Li2PdO3 in C2/m by r2SCAN => bulk modulus 117 GPa
AuGaPPd₄ in P4/mmm, no. 123 by r2SCAN => bulk modulus 170 GPa
Cu₂Na₂O₁₁Si₄ in P-1, no. 2 by r2SCAN => bulk modulus 63 GPa
OsPdSc₂ in P4/mmm, no. 123, on the lattice of Sc2OsNi by r2SCAN => bulk modulus 187 GPa
Au₆K₄S₅ in P-62c, no. 190 by r²SCAN+rVV10 => bulk modulus 27 GPa
CSi₃Ti₄ in Pm-3m, no. 221 by PBEsol => bulk modulus 140 GPa
C₂CaCo₂ in I4/mmm, no. 139 by r2SCAN => bulk modulus 152 GPa
AgIn₃Sr in I4mm, no. 107 by r2SCAN => bulk modulus 49 GPa
2H delafossite copper(I) gallium oxide by PBEsol => bulk modulus 168 GPa [experimental value: CuGaO2 (delafossite, R-3m): bulk modulus = 202 GPa (powder)]
Al₃Fe₇ in C2/m, no. 12 by r2SCAN => bulk modulus 151 GPa
Co₂O₇Sr₃ in I4/mmm, no. 139 by r²SCAN+U => bulk modulus 131 GPa
BiO₅SrV in P-1, no. 2 by r2SCAN => bulk modulus 41 GPa
triclinic iridium ditelluride in P-1, no. 2 by r²SCAN+rVV10 => bulk modulus 62 GPa [experimental value: IrTe2 (P-3m1): bulk modulus = 132 GPa]
Y6As2Te3Se in C2/m by r²SCAN+rVV10 => bulk modulus 74 GPa
Rh₃Si₄ in Pnma, no. 62 by r2SCAN => bulk modulus 196 GPa
Ti5WC6 in C2/m by r2SCAN => bulk modulus 286 GPa
TiNi4Zn3 in Pmma by r2SCAN => bulk modulus 173 GPa
MoSiW₂ in Ama2, no. 40 by PET-MAD-S 1.6 (machine-learned potential) => bulk modulus 246 GPa
MnPdSi in P-62m, no. 189 by r2SCAN => bulk modulus 143 GPa
CuPd₂Te₄ in C2/m, no. 12 by r2SCAN => bulk modulus 71 GPa
ordered YTe₀.₅S₀.₅ in R-3m, no. 166 by r²SCAN+rVV10 => bulk modulus 81 GPa
AgRh₇ in Fm-3m, no. 225 by HSE06 => bulk modulus 256 GPa
CaMn₃O₁₂Sn₄ in Im-3, no. 204 by r²SCAN+U => bulk modulus 186 GPa
RhTe₂Ti₆ in P-62m, no. 189 by PET-OMat-S (machine-learned potential) => bulk modulus 113 GPa
AlErFe in Amm2, no. 38 by r2SCAN => bulk modulus 88 GPa
GaAl5N4P2 in P3m1 by PET-OMAD-S (machine-learned potential) => bulk modulus 137 GPa
InMg₃N in Pm-3m, no. 221 by r2SCAN => bulk modulus 77 GPa
PrFeGe3 in I4mm by r2SCAN => bulk modulus 86 GPa
Co₂CuVZr₂ in P2₁/m, no. 11 by PET-OMat-S (machine-learned potential) => bulk modulus 145 GPa
Pd8Au2Te in C2/m by r2SCAN => bulk modulus 165 GPa
WRuPt4 in C2/m by r2SCAN => bulk modulus 297 GPa
Mg4LaGa3 in P4/mmm by HISS => bulk modulus 54 GPa